| formula | symmetry | system | theory | volume [Å³/atom] | measured |
|---|---|---|---|---|---|
| Pu₃FeBa₄O₁₂ | No. 2 | - | r2SCAN+U | 16 | - |
| TlYSeTe | No. 187 | - | B3LYP | 34 | - |
| PtNb₂ | No. 140 | biaxially strained by -0.8% in the (001) plane | MS-PBEl | 17 | - |
| Pt2Mo-type Ni₂Mo | - | - | HSE | 12 | - |
| HfDy₁₆CaSe₈S₁₉ | No. 8 | - | r²SCAN | 27 | - |
| B1 potassium iodide | - | - | RPBE | 51 | volume = 44.09 Å³/atom (diffraction) |
| rhombohedral barium bismuthate | - | -1.6% [0001] uniaxial strain | r2SCAN+D3(BJ) | 16 | unstrained BaBiO3 (R-3): volume = 16.52 Å³/atom (diffraction) |
| Pu₃NiCs₂O₁₂ | No. 2 | - | r2SCAN+U | 17 | - |
| Bi₂LaRb₃Te₆ | No. 12 | - | r2SCAN+rVV10 | 39 | - |
| AuNb | No. 62 | - | GGA-PBEsol | 17 | - |
| ZrTe | P-6m2 | - | rev-vdW-DF2 | 24 | volume = 23.68 Å³/atom (diffraction) |
| V2Re | P-3m1 | - | DFT-LDA | 13 | - |
| lithium indium sulfide | No. 115 | - | r²SCAN | 23 | LiInS2 (Pna21): volume = 22.43 Å³/atom (diffraction) |
| AgPt₃Mo₄ | No. 35 | - | GGA-PBEsol | 15 | - |
| Al₆Sr₂O₁₁ | No. 58 | - | r²SCAN | 12 | volume = 11.84 Å³/atom (diffraction) |
| tetradymite-type Bi2Te2Se | R-3m | +3% uniaxial strain along [1-100] | optB86b-vdW | 33 | - |